First-principles data

manganese cobalt gallium germanide Mn3Co6Ga2Ge6 (space group R-3m, rhombohedral) / DFT (r2SCAN) / density: 7.75 g/cm³ / energy above competing phases: 166 meV/atom / cohesive energy: 3.98 eV/atom / states at Fermi level: 0.44 per eV per atom
antiperovskite potassium auride oxide / hybrid DFT (HSE06) / calculated least direct gap: 1.53 eV
aluminum hafnium oxide Al2HfO5 (space group Cmcm, orthorhombic) / DFT-PBE / density: 5.70 g/cm³ / energy above competing phases: 66 meV/atom / cohesive energy: 6.71 eV/atom
SrLaCrO4 (space group I4mm) / r²SCAN+U / largest atomic moment: 2.33 μB / magnetisation: 0.00 T / lead of parallel spins over the best other order: -86.3 meV per magnetic atom; vs measured: SrLaCrO4 (tetragonal K2NiF4-type layered perovskite, I4/mmm): ordered moment 2.25 μB (single crystal, for Cr, 4 K, single-crystal neutron diffraction)